Calculated properties

V5MnSi2 in P-4m2, tetragonal, point defect As_{Si}, substitution level 1/8 by r2SCAN meta-GGA → substitution energy 0.08 eV
C6H5Cl2NaO4S in P21/c, Cl vacancy, site 4e at 0.42 0.69 0.92, in equilibrium with the phases into which the crystal would decompose by r2SCAN+rVV10 with HSE06 band edges (remark: further charges may be stable) → formation energy with Fermi level in mid gap 2.17 eV
V2O3 in P-1, triclinic by r2SCAN+U → volume 10.4 Å³/atom; vs expt.: V2O3 (R-3c): volume 9.88 Å³/atom (diffraction)
Zr2SnS2Se4 in P3m1, trigonal, +2.4% uniaxial strain parallel to [11-20] by HISS → calculated smallest direct gap 1.881 eV
MnReIr10 in C2/m, monoclinic by r2SCAN+SOC → net moment 0.24 μB/atom
Ni3AgO in Pm-3m, cubic by r2SCAN meta-GGA → net moment 0.00 μB/atom
YAgSe2 in P2_12_12_1, orthorhombic, p-type carriers by HSE06 + spin-orbit coupling → highest power factor over relaxation time (300 K) 3.0 ×10¹⁰ W/(m K² s), highest power factor over relaxation time (600 K) 8.5 ×10¹⁰ W/(m K² s), highest power factor over relaxation time (900 K) 18 ×10¹⁰ W/(m K² s)
TeO2 in C2/c, monoclinic, point defect V_{O} by HSE06 hybrid DFT → transition level above valence band (+2/0) 1.62 eV, transition level below conduction band (+2/0) 2.15 eV, transition level above valence band (0/-2) 3.20 eV, transition level below conduction band (0/-2) 0.57 eV
Pb2EuAl3O8 in Pn-3m, cubic by r2SCAN meta-GGA → field gradient Vzz (Pb) -41.8 ×10²¹ V/m², field gradient's asymmetry (Pb) 0.00, field gradient Vzz (Al) -1.67 ×10²¹ V/m², field gradient's asymmetry (Al) 0.64, quadrupole coupling size (Al) 5.93 MHz, highest NQR line (Al) 1.67 MHz
MgZn3Se2Te2 in P3m1, trigonal, ε_biax = -3.6% in the (0001) plane, all other strains zero by DFT (PBEsol) → lowest optical phonon at the zone centre (negative if imaginary) 19.21 cm⁻¹
Heusler TiCo2Sn by BLYP (remark: without LO-TO splitting) → top optical phonon 194 cm-1
CaFeSi in P4/nmm, tetragonal by r2SCAN meta-GGA → elastic constant (C11) 139 GPa, elastic constant (C12) 22.2 GPa, elastic constant (C13) 42.9 GPa, elastic constant (C33) 82.6 GPa, elastic constant (C44) 42.5 GPa, elastic constant (C66) 59.8 GPa
CdUMoO6 in P4_2nm, tetragonal by r2SCAN+U → net moment 0.22 μB/atom
YOF in Fddd, orthorhombic by r2SCAN meta-GGA → volume 14.4 Å³/atom; vs expt.: YOF (R-3m): volume 13.10 Å³/atom (diffraction)
AgCu2PS4 in Pmn21, +2.4% uniaxial strain along [010] by DFT-LDA → calculated smallest direct gap 1.141 eV
Al5Ge in Cmmm, orthorhombic, (010) surface by r2SCAN meta-GGA → work function 4.39 eV